According to r²SCAN+SOC, Pd2NiAg3Sn2 (space group Pm) has a N(E) within ~0.4 eV of EF of 0.455 states/eV per atom.
At the r2SCAN level, BaSrCu4V4O16 (space group I-42d) shows a theoretical Eg^dir of 1.31 eV.
At the r²SCAN+U+rVV10 level, NiS2O6F2 (space group P-3) shows a centroid of the Ni-projected phonon DOS of 217 cm⁻¹, a centroid of the S-projected phonon DOS of 696 cm⁻¹, a centroid of the O-projected phonon DOS of 536 cm⁻¹ and a centroid of the F-projected phonon DOS of 365 cm⁻¹.
At the r2SCAN level, HfTaBeSi (space group P2_1/m) shows a ΔHf of -0.63 eV/atom.
At the r2SCAN level, the (010) surface of YNiIn2 (space group Cmcm) (ending in Y over 2 In) shows an Y surface-atom displacement along the outward normal, referenced to the slab center of -0.29 Å.
According to r2SCAN, Sc2Rh5Te (space group Pbam) has an unscreened Drude plasma energy of 2.47 eV, an unscreened plasma energy (minimum over polarisation directions) of 1.69 eV, a lowest plasmon frequency of 12.42 eV, a solar absorptance of an opaque sample of 42 %, a daylight transmission at 10 nm thickness of 15 % and a spectral extent of optical hyperbolicity of 0.00 eV.
According to r2SCAN, cubic ZrO2 (space group Fm-3m) has a min. optical phonon freq. at Γ (imag. as negative) of 243.2 cm⁻¹.
According to r²SCAN+rVV10, CuZr4Te8 (space group F-43m) has an imaginary dielectric function ε2 (interband only) at 3 eV of 5.5 and an imaginary dielectric function ε2 (interband only) at 5 eV of 9.9.
According to HSEsol, CrCl3 (space group C2/m) has an atomic volume of 23.8 Å³ per atom. As measured, CrCl3 (P3212) has a volume of 22.60 Å³/atom (diffraction).
At the PBEsol, at the ground state's structure level, CaLaAlGeN4 (space group I-4) shows an estimated EC − E_5d(Ce³⁺) of 0.57 eV.
According to r²SCAN+rVV10, PtGeSeS2 (space group C2/m) has a constant-volume specific heat (Cv, 298 K) of 0.273 J g⁻¹ K⁻¹.
At the r2SCAN level, FePd2 (space group P-3m1) shows a Fe–Pd nearest-neighbor distance of 2.61 Å.
According to r²SCAN+rVV10, CsNaPdSb2 (space group Cmcm) has a magnitude of the Na quadrupole coupling constant of 1.58 MHz, a highest NQR transition frequency for Na of 0.795 MHz, an electric field gradient Vzz at Sb of 21.9 ×10²¹ V/m², an electric field gradient asymmetry η at the antimony nucleus of 0.23, a magnitude of the Sb quadrupole coupling constant of 288 MHz and a highest NQR transition frequency for Sb of 85.3 MHz.
According to r²SCAN+D3(BJ), LaTiNO2 (space group I212121) has an atomic volume of 12.2 Å³ per atom.
At the r2SCAN level, Ag2SeCl (space group P2_1/c) shows an electric field gradient Vzz at Se of 47.3 ×10²¹ V/m², an electric field gradient asymmetry η at the selenium nucleus of 0.19, an electric field gradient Vzz at Cl of -7.53 ×10²¹ V/m², an electric field gradient asymmetry η at the chlorine nucleus of 0.27, a magnitude of the Cl quadrupole coupling constant of 14.9 MHz and a highest NQR transition frequency for Cl of 7.53 MHz.
At the r2SCAN level, MgNbCu4 (space group F-43m) shows a min. optical phonon freq. at Γ (imag. as negative) of 98.31 cm⁻¹.
According to r2SCAN, Ta3W4Mo2 (space group P-3m1) has an atomic volume of 16.4 Å³ per atom.
According to r²SCAN+rVV10, Mg(SH)Cl (space group P6_3mc) has a ΔHf of -1.29 eV/atom.
At the r²SCAN with HSE06 band edges level, the point defect N(O) in Sr2BiV3O11 (space group P-1) (Wyckoff 2i, at 0.47 0.66 0.41 in direct coordinates) shows a (3+/2+) charge transition level above the VBM of 0.88 eV, a (3+/2+) charge transition level below the CBM of 3.16 eV, a (2+/+) charge transition level above the VBM of 1.50 eV, a (2+/+) charge transition level below the CBM of 2.54 eV, a (+/-) charge transition level above the VBM of 1.77 eV and a (+/-) charge transition level below the CBM of 2.27 eV.
At the r2SCAN level, Cd2TeO5 (space group C2/c) shows a DOS effective mass md* of the conduction band of 0.23 m_e, an effective conduction band density of states (300 K) of 2.7e+18 cm^-3, a splitting between the lowest and second-lowest conduction bands of 3.33 eV, a mh* of 2.6 m_e, a mdh* of 3.0 m_e and an effective DOS Nv (T = 300 K) of 1.3e+20 cm^-3.
According to r2SCAN, SrMgPd2Ge2 (space group P-3m1) has a (ρλ)_max (worst transport axis) of 45.1 ×10⁻¹⁶ Ω m².
At the r²SCAN+rVV10 level, the niobium (110)–nickel germanide (210) interface shows an equilibrium interfacial distance d0 of 1.89 Å.
At the r2SCAN level, YPdPt4Al2 (space group I4/mmm) shows a G of 76.1 GPa, a modulus of elasticity of 200 GPa, a Poisson's ratio of 0.32, a D_calc of 13.5 g/cc, a bulk modulus B of 181 GPa and a universal anisotropic index of 0.12.
At the PBEsol level, YInSe2 (space group R3m) (remark: doubtful: it relaxed to a cell whose proportions differ from the given one's by over 8%) shows a theoretical band gap of 0.22 eV.